With r2SCAN meta-GGA, we obtain for chalcopyrite AuInS₂ a mass per unit volume of 6.46 g cm⁻³, a decomposition energy ΔEd (compound minus competing phases) of 145 meV/atom, a cohesive energy (E_coh) of 3.32 eV/atom and a density of states at the Fermi level of 0.01 per eV per atom. Calculations on beta-ThCl₄ (compare: structure) with RPBE yield a volume calculated with the RPBE functional of 30.33 Å³/atom and a RPBE enthalpy of formation ΔHf at 0 K of -2.122 eV/atom. In the lab, it shows a volume of 26.98 Å³/atom (diffraction) and a formation enthalpy of -1186.2 kJ/mol (298 K). With LDA against the same structure, we obtain for LuTaO₄ (P2₁, No. 4) (compare: structure) an E − E_ref (LDA, ref: lower-energy structure in the trial report) of 32 meV/atom. Calculations on Li₂CdMnF₆ (R3, No. 146) with a switching path (energies and Berry phases in r2SCAN+U) yield a theoretical polarization switching field of 41.6 MV/cm. Calculations on indium at the thallium position in Mo₃TlSe₃ (P6₃/m, No. 176) (1 out of 4) with PBE+rVV10L (remark: doubtful: it includes the strain energy of another functional's geometry) yield an energy of substitution of 0.34 eV. Calculations on CaHg3 (Pm-3m) with PBEsol, quasi-harmonic to first order yield a direction-averaged linear CTE at room temperature from PBEsol of 33.3 10⁻⁶/K, a PBEsol Grüneisen parameter γ at room temperature of 2.63 and a (∂P/∂T)_V at room temperature from PBEsol of 4.53 MPa/K. Calculations on Pb2ScF7 (Immm) with r2SCAN meta-GGA yield a calculated E_gap of 4.35 eV. With r2SCAN meta-GGA, we obtain for PdPtSi (Pnma) an average volume per atom of 14.5 Å³/atom. With PET-OMat-S (machine-learned potential), we obtain for W₃Ni (Pm3̄m, No. 221) a lowest q = 0 optical phonon frequency ν_opt (minus sign if imaginary) of 138.1 cm-1. With r2SCAN meta-GGA, we obtain for RbNi3Pt2Al4 (R-3m) an average volume per atom of 17.1 Å³/atom. With r2SCAN meta-GGA, we obtain for LiZnAs (Pnma, No. 62) a magnetic moment of 0.00 μB per atom. Calculations on Cs₂KLi₃Sb₂ (R3m, No. 160) (temperature: 300) with Boltzmann equation in r2SCAN yield an orientation-averaged phonon thermal conductivity at room temperature from r²SCAN Boltzmann transport calculations of 0.59 W/(m K). Calculations on Y2SbO2 (I4/mmm) with r2SCAN meta-GGA yield a mass per unit volume of 5.61 g cm⁻³, a decomposition energy ΔEd (compound minus competing phases) of -20 meV/atom, a cohesive energy (E_coh) of 6.27 eV/atom and a density of states at the Fermi level of 0.13 per eV per atom. Calculations on Heusler LiPd₂Ge with DFT (PBEsol) yield a unit-cell parameter a of 5.988 Å, a mass per unit volume of 9.047 g cm⁻³, an average nearest-neighbor distance ⟨dNN⟩ of 2.593 Å, a minimum distance from Ge to its nearest neighbors of 2.593 Å and a first-shell Ge bond distance (max.) of 2.593 Å. Experiment gives LiPd2Ge (Fm-3m) a = 6.008 Å (Heusler L21, 300 K, powder XRD). With DFT (PBEsol), we obtain for VRuN (P4/nmm) an average volume per atom of 10.3 Å³/atom. Calculations on HgC₂O₂F₃ (P1̄, No. 2) with r2SCAN+rVV10 yield a mass per unit volume of 4.81 g cm⁻³, a decomposition energy ΔEd (compound minus competing phases) of 159 meV/atom and a cohesive energy (E_coh) of 4.41 eV/atom. Calculations on KICl (I4/mmm) with r2SCAN+rVV10 yield an E_form of -1.49 eV/atom. Calculations on K3Co(OH)6 (R-3c) with r2SCAN+rVV10 yield a mass per unit volume of 2.72 g cm⁻³, a decomposition energy ΔEd (compound minus competing phases) of 17 meV/atom and a cohesive energy (E_coh) of 3.80 eV/atom. With a learned potential, we obtain for Hf3Zr3PdBi2 (P-62m) (pair: Hf Zr) a lowest two-atom swap energy from a machine-learned potential (MLIP-relaxed cells, no DFT relaxation) of 0.23 eV and a lowest alternative site-ordering energy with the crystal as zero, by MLIP on cells optimised with the MLIP and not DFT (smallest cells, or any cell when clearly below zero) of 26 meV/atom. With r2SCAN+rVV10, we obtain for Sn₃Te₂I₂ (R3̄m, No. 166) a mass per unit volume of 5.78 g cm⁻³, a decomposition energy ΔEd (compound minus competing phases) of 10 meV/atom and a cohesive energy (E_coh) of 2.99 eV/atom. Calculations on alpha-TaO(PO₄) with r2SCAN meta-GGA yield a mass per unit volume of 5.84 g cm⁻³, a decomposition energy ΔEd (compound minus competing phases) of 20 meV/atom and a cohesive energy (E_coh) of 6.44 eV/atom. Calculations on Pt (Fm3̄m, No. 225) (uniaxially strained by -2.4% along [110]) with r2SCAN meta-GGA yield a calculated E_gap of 0.00 eV. As measured, unstrained Pt (Fm-3m) has a band gap of 0 eV (a metal, no gap). Calculations on CsNaCu2Se2 (P-3m1) with r2SCAN meta-GGA yield a mass per unit volume of 5.10 g cm⁻³ and a cohesive energy (E_coh) of 3.19 eV/atom. Calculations on Al₂AsSb (P4̄m2, No. 115) with DFT (PBEsol) (remark: doubtful) yield a static εr of 13.0.